Computed values

At the r2SCAN+U level, CaBiFe2O6 [I4mm] shows a theoretical band gap of 0.0 eV.
At the DFT-r2SCAN level, MgSn(SO4)3 [R3c, No. 161] shows a theoretical band gap of 3.4 eV.
According to r2SCAN+D3(BJ)-ATM, a Ga4Al2AsSb5(100) slab [C2, No. 5] (12.8 Å thick film) has a theoretical band gap of 0.7 eV.
At the DFT-HSE06 level, Mg3ZnSe2Te2 [Pmm2, No. 25] shows a theoretical band gap of 2.5 eV.
At the DFT-r2SCAN level, Mo3Mn [Cmmm, No. 65] shows a theoretical band gap of 0.0 eV.
At the DFT-HSE06 level, ScZr3P2 [I4mm, No. 107] shows a theoretical band gap of 0.0 eV.
According to DFT-HSE06, Pa2PBr2 [C2/m, No. 12] has a theoretical band gap of 0.0 eV.
At the HISS level, a La5NS4(010) slab [R-3m, No. 166] (7.9 Å thick film) shows a theoretical band gap of 0.0 eV.
According to DFT (LDA), LiInSeTe [R3m] has a theoretical band gap of 0.8 eV.
According to DFT-r2SCAN, K2PbP4O12 [I-4, No. 82] has a theoretical band gap of 5.8 eV.
At the DFT-HSE06 level, Mg2ScPaS6 [R3] shows a theoretical band gap of 3.0 eV.
At the DFT-r2SCAN level, Ti9W4Co [P6_3/mmc, No. 194] shows a theoretical band gap of 0.0 eV.
At the DFT-HSE06 level, BaCaP4O12 [P2_1/c, No. 14] shows a theoretical band gap of 7.6 eV.
According to r2SCAN+rVV10, Cs3PaU2Se6 [C2/m, No. 12] has a theoretical band gap of 0.0 eV.
At the DFT-HSE06 level, CsTb(CO3)2 [C2/c, No. 15] (remark: 4f levels left out) shows a theoretical band gap of 6.2 eV.
At the r2SCAN+D4 level, Na2LiAu3C6 [R32, No. 155] shows a theoretical band gap of 1.9 eV.
At the DFT-HSE06 level, FeTi3S6 [R-3, No. 148] shows a theoretical band gap of 0.1 eV.
At the vdW-DF3-opt2 level, zinc-blende BeS [F-43m] (-1% biaxial strain in the (001) plane) shows a theoretical band gap of 3.0 eV. Measurements on unstrained BeS (F-43m) find a band gap of 5.5 eV.
At the DD-RSH-CAM level, SrZn2F6 [P-31m, No. 162] (ε_[1-100] = -1%, uniaxial) shows a theoretical band gap of 11.7 eV.
At the DFT-PBEsol level, HfZrZn12In2 [I4/mmm, No. 139] (lattice fixed to that of HfZrPd12In2) shows a theoretical band gap of 0.0 eV.
According to DFT-HSE06, Li3TaO4 [I-42m, No. 121] (lattice fixed to that of Li3VO4) has a theoretical band gap of 7.3 eV. In experiments on unstrained Li3TaO4 (alloy, Fm-3m), the band gap is 4.65 eV.
According to WC, Na2GaAlO4 [I-4, No. 82] has a theoretical band gap of 3.4 eV.
According to DFT-r2SCAN, Ag6ZnGa8 [R-3, No. 148] has a theoretical band gap of 0.0 eV.
According to DFT-r2SCAN, YIr3Sn2 [R3m, No. 160] has a theoretical band gap of 0.0 eV.